1. Ca2TiO4 (I4/mmm), CB electrons: r2SCAN + spin-orbit coupling peak thermoelectric power factor per relaxation time at 300 K 9.8 ×10¹⁰ W/(m K² s), peak thermoelectric power factor per relaxation time at 600 K 19 ×10¹⁰ W/(m K² s), peak thermoelectric power factor per relaxation time at 900 K 27 ×10¹⁰ W/(m K² s)
2. W6Ge (P21/m): r2SCAN formation enthalpy 0.14 eV atom⁻¹
3. C18H8N4O2 (C2/m), at 4 GPa: rVV10 atomic volume 8.4 Å3/atom [experimental value: C18H8N4O2 (C2/m) at ambient pressure: volume 10.04 Å³/atom (296 K, diffraction)]
4. Sn2SeS (P21/m), at 300 K: r2SCAN+rVV10 lattice heat conductivity 1.7 W/m·K, lattice thermal conductivity κl in the absence of isotopic disorder 1.8 W/m·K, phonon thermal conductivity κph in grains of size 100 nm 1.4 W/m·K, phonon thermal diffusivity 1.1 mm²/s, constant-volume heat capacity 1.54 MJ/(m³ K), anharmonic phonon line width in % of frequency (heat-capacity-weighted average) 2.1